Simulation summary

Y2CoS [Cmcm]
functional: DFT-r2SCAN
formation enthalpy: -1.20 eV/atom

Pr5OsTl2 [No. 55]
functional: DFT-r2SCAN
formation enthalpy: -0.35 eV/atom

Ni2In3 [No. 164]
functional: SCAN
remark: doubtful: it includes the strain energy of another functional's geometry
formation enthalpy: -0.22 eV/atom
experiment: formation enthalpy -103.6 kJ/mol, or -0.2147 eV/atom (298.15 K, experimental value quoted from Schmid)

LaRhZnSi2 [I-4m2]
functional: DFT-r2SCAN
formation enthalpy: -0.80 eV/atom

Ba2PdBi5 [No. 107]
functional: r2SCAN+rVV10
formation enthalpy: -0.58 eV/atom

Ce4N2Te2S [No. 12]
functional: DFT-r2SCAN
formation enthalpy: -1.97 eV/atom

CaCuN [P42/mmc]
functional: DFT-r2SCAN
formation enthalpy: -0.66 eV/atom

NaCu3O2 [No. 164]
functional: DFT-PBEsol
remark: doubtful: two programs disagree under PBEsol
formation enthalpy: -0.58 eV/atom

Cu2PbS3 [No. 9]
functional: N12
remark: doubtful: it includes the strain energy of another functional's geometry
formation enthalpy: -0.14 eV/atom

TlAc(SeO3)2 [No. 148]
functional: DFT-r2SCAN
formation enthalpy: -1.66 eV/atom

Cd2HgZnSe4 [No. 46]
functional: DFT-HSE06
formation enthalpy: -0.66 eV/atom

HfxZr1−xS3 (x = 0.633) [No. 11], chemically disordered alloy
functional: r2SCAN+rVV10
formation enthalpy: -1.41 eV/atom

Ni8GaGe2 [Immm]
functional: DFT-r2SCAN
formation enthalpy: -0.22 eV/atom

Cs3Tl2I2Br5 [No. 139]
functional: r2SCAN+rVV10
formation enthalpy: -1.33 eV/atom

CuAu3Te4 [No. 215]
functional: r2SCAN+rVV10
formation enthalpy: 0.04 eV/atom

La2Pd2Cu [Immm]
functional: DFT-r2SCAN
formation enthalpy: -0.62 eV/atom

Zr2MnCoIr2Al2 [P-4m2]
functional: DFT-r2SCAN
formation enthalpy: -0.77 eV/atom

Sc3SeP2 [No. 71]
functional: DFT-PBEsol
formation enthalpy: -1.67 eV/atom

YPd2Sn [P63/mmc]
functional: mBEEF
remark: doubtful: it includes the strain energy of another functional's geometry
formation enthalpy: -1.03 eV/atom

ErNiIn [P-62m]
functional: r2SCAN+rVV10
formation enthalpy: -0.58 eV/atom

CdSnSbP [I212121]
functional: DFT-r2SCAN
formation enthalpy: -0.09 eV/atom

Pt3InAs5 [No. 14]
functional: r2SCAN+rVV10
formation enthalpy: -0.50 eV/atom

DyYTi4Co4 [Cmmm]
functional: DFT-r2SCAN
remark: doubtful
formation enthalpy: 0.04 eV/atom

CsNaZn2AsP [P4mm], 1 + 1 superlattice
functional: PET-OMat-S (machine-learned potential)
formation enthalpy: -0.40 eV/atom